First-principles data

According to DFT-r2SCAN, monoclinic Sc8P3S4 (C2/m, No. 12) (remark: metallic, and in good metals electrons carry most of the heat) has a Pugh's ratio B/G of 1.47, a speed of longitudinal sound waves of 7.39 km/s, a sound velocity vT (shear mode) of 4.42 km/s, a mean sound velocity vm of 4.89 km/s, a Debye temperature TD of 546 K and a minimum lattice thermal conductivity of 1.3 W/(m K). In the lab, ZnTe (P63mc) shows a band gap of 2.3 eV (nanostructure, micro-photoluminescence of single nanowires at room temperature). According to DFT (LDA), wurtzite ZnTe ((11-20) biaxial strain, ε∥ = +3%, ε⊥ = 0) has a theoretical Eg (direct) of 0.578 eV. At the r2SCANh level, rhombohedral KPaO3 (R-3c, No. 167) shows a formation enthalpy of -3.40 eV/atom. At the DFT-HSE06 level, rhombohedral Na2GdYSe4 (R-3m, No. 166) shows a theoretical direct gap Eg^dir of 2.71 eV.